DFT results

BaCuZn₄ (C2/m, No. 12) was studied in r2SCAN meta-GGA, where its formation energy equals -0.12 eV per atom. Rb on Li's site in Rb5LiO2Te (P4/mmm) was studied in r2SCAN+rVV10 with HSE06 band edges, where its emission width at 300 K (electron capture at charge +1) equals 0.39 eV. Within r2SCAN+rVV10, Sb4(P2Se6)3 (P21/c) is found to have a mean Bader basin volume (Sb) of 23.4 Å³, a mean Bader basin volume (P) of 14.7 Å³ and a mean Bader basin volume (Se) of 31.4 Å³. Within r2SCAN meta-GGA, MgP₂ (P4₃2₁2, No. 96) (at 300 K) is found to have a frequency below which heat is carried (50%) of 55 cm-1 and a frequency below which heat is carried (90%) of 102 cm-1. Within r2SCAN+rVV10, YAsS4 (P-1) (at 300 K) is found to have a median speed (heat carriers along the worst direction) of 1.1 km/s and a median lifetime (heat carriers along the worst direction) of 22 ps. A silicon interstitial (Siᵢ) in forsterite (magnesium orthosilicate) (in the growth that favours it most) was studied in r2SCAN with HSE06 band edges (remark: further charges may be stable), where its formation energy with Fermi level at valence band top (charge +4) equals -8.49 eV, its formation energy with Fermi level at valence band top (charge +3) equals -5.49 eV, its formation energy with Fermi level at valence band top (charge +2) equals -2.40 eV, its formation energy with Fermi level at valence band top (charge +1) equals 2.38 eV and its formation energy with Fermi level at valence band top (charge 0) equals 7.38 eV. CaPdSn₄ (Cmmm, No. 65) was studied in r2SCAN meta-GGA, where its width of hyperbolic range equals 0.00 eV and its mean interband ε2 from 800 to 2500 nm equals 42. W₄B₃ (C2/m, No. 12) was studied in r2SCAN meta-GGA, where its interband ε2 (0.5 eV) equals 80, its interband ε2 (0.75 eV) equals 50, its interband ε2 (1 eV) equals 44, its interband ε2 (1.25 eV) equals 32, its interband ε2 (1.5 eV) equals 24 and its interband ε2 (2 eV) equals 16. FeNi₁₂Al₃ (P4/mmm, No. 123) was studied in r2SCAN meta-GGA, where its states at the Fermi level equals 0.49 per eV per atom. alpha-bismuth ferrite was studied in revPBE (remark: from a calculation that gave no moduli), where its elastic constant C11 equals 171 GPa, its elastic constant C12 equals 91.2 GPa, its elastic constant C13 equals 27.0 GPa, its elastic constant C33 equals 109 GPa, its elastic constant C44 equals 17.8 GPa and its elastic constant C66 equals 39.9 GPa. As measured, it has a C11 of 215 GPa (by acoustic pump-probe spectroscopy, on a single crystal) and a C44 of 40 GPa (by acoustic pump-probe spectroscopy, on a single crystal). Ba₁₂Rh₂Au₅ (C2/m, No. 12) was studied in r2SCAN meta-GGA, where its mean Bader charge (Ba) equals 0.98 e, its mean Bader charge (Rh) equals -1.77 e and its mean Bader charge (Au) equals -1.64 e. Within r2SCAN meta-GGA, Nb₂V₃Ru (R3̄m, No. 166) is found to have an absorption of a small sphere in water (400 to 700 nm) of 8.9 μm²/μm³ and an absorption of a small sphere in water (700 to 1350 nm) of 2.9 μm²/μm³. Within r2SCAN meta-GGA, MgPtGa (P6₃/mmc, No. 194) is found to have a mean Bader charge (Mg) of 1.63 e, a mean Bader charge (Pt) of -1.86 e and a mean Bader charge (Ga) of 0.23 e. CdGa4O7 (C2/c) was studied in HSE06 hybrid DFT, where its formation energy equals -1.83 eV per atom. Electrons in Ca2BN2H (Pnma) was studied in r2SCAN with spin–orbit coupling, where its Seebeck coefficient at 900 K (doping 1e+18 per cm³) equals -738 μV/K, its Seebeck coefficient at 900 K (doping 1e+19 per cm³) equals -539 μV/K, its Seebeck coefficient at 900 K (doping 1e+20 per cm³) equals -342 μV/K and its Seebeck coefficient at 900 K (doping 1e+21 per cm³) equals -158 μV/K. Within r2SCAN meta-GGA, ErNi₂P₂ (I4/mmm, No. 139) is found to have a volume of 13.6 Å³ per atom. Within r2SCAN meta-GGA, Sn₃AsP₂ (I4/mmm, No. 139) is found to have a states at Fermi level with spin-orbit coupling of 0.32 per eV per atom. Within r2SCAN meta-GGA, Ta5FeRu6 (Immm) (remark: metallic, and in good metals electrons carry most of the heat) is found to have a bulk over shear modulus of 2.65, a longitudinal sound speed of 5.26 km/s, a transverse sound speed of 2.63 km/s, a mean sound speed of 2.95 km/s, a Debye temperature of 354 K and a minimum lattice thermal conductivity of 0.95 W/(m K). Pd7SnP2Te2 (I4/mmm) was studied in r2SCAN meta-GGA, where its plasma frequency equals 4.71 eV, its rms Fermi velocity equals 6.70 ×10⁵ m/s, its resistivity times mean free path equals 17.4 ×10⁻¹⁶ Ω m², its lowest plasma frequency equals 1.02 eV, its highest plasma frequency equals 5.72 eV and its resistivity times mean free path along best axis equals 11.9 ×10⁻¹⁶ Ω m². Within r2SCAN+rVV10, Bi2CrSbS6 (P21/m) is found to have a formation energy of -0.55 eV per atom. Within r2SCAN meta-GGA, La2GaAl3 (Pmm2) is found to have a mean Bader basin volume (La) of 25.0 Å³, a mean Bader basin volume (Ga) of 31.9 Å³ and a mean Bader basin volume (Al) of 23.2 Å³. RaThN₂ (P6₃/mmc, No. 194) was studied in r2SCAN shifted to the HSE06 gap, where its refractive index at 589 nm (across c) equals 2.98 and its refractive index at 589 nm (along c) equals 3.24. SnSi₅C₄Ge₂ (P3m1, No. 156) was studied in r2SCAN meta-GGA, where its density of states within about 0.4 eV of the Fermi level equals 0.126 states/eV per atom. MgZn₃S₄ (P3m1, No. 156) (on the lattice of MgCd3S4) was studied in DFT (PBEsol), where its theoretical smallest direct gap equals 1.510 eV. In the lab, Zn0.75Mg0.25S (alloy, P63mc) shows a band gap of 3.95 eV (film, 300 K, optical transmission). Li6Bi2O7 (P21/c) was studied in r2SCAN meta-GGA, where its volume equals 11.6 Å³ per atom. Within r2SCAN+rVV10, indium monotelluride (R3m, No. 160) (at 600 K) is found to have a cubic forces at classical thermal displacements percent of harmonic of 28, a four phonon percent of heat carrying phonons scattering of 25 and a tunnelling percent of conductivity of 2. wadeite-type K₂SnSi₃O₉ was studied in r2SCAN meta-GGA, where its elastic constant (C11) equals 137 GPa, its elastic constant (C12) equals 31.7 GPa, its elastic constant (C13) equals 51.0 GPa, its elastic constant (C33) equals 182 GPa and its elastic constant (C44) equals 35.3 GPa. Within HSE06 hybrid DFT, a randomly mixed alloy of Cu₂MgSiSe₃.₅₈₃S₀.₄₁₇ (Pmn2₁, No. 31) is found to have a theoretical band gap with spin-orbit coupling of 2.18 eV and a theoretical gap bowing of 0.16 eV. Within r2SCAN meta-GGA, Ca₂UPuN₄ (P2/m, No. 10) is found to have a plasma frequency of 0.91 eV, a rms Fermi velocity of 1.60 ×10⁵ m/s, a resistivity times mean free path of 108 ×10⁻¹⁶ Ω m², a lowest plasma frequency of 0.85 eV, a highest plasma frequency of 0.95 eV and a resistivity times mean free path along best axis of 77.9 ×10⁻¹⁶ Ω m². LiCa₂Mn₂Si₅O₁₄(OH) (P1̄, No. 2) was studied in HSE06 hybrid DFT, where its theoretical least direct gap equals 4.81 eV. Within r2SCAN+rVV10, the Y₃Al₅O₁₂(110) (Ia3̄d)/CdSe(110) (F4̄3m) interface is found to have a shortest distance across of 2.15 Å. Within r2SCAN meta-GGA, BaAg₂GeAs (I4mm, No. 107) is found to have a nearest neighbours (Ge–As) of 2.50 Å, a nearest neighbours (Ag–Ge) of 2.66 Å and a nearest neighbours (Ba–As) of 3.43 Å.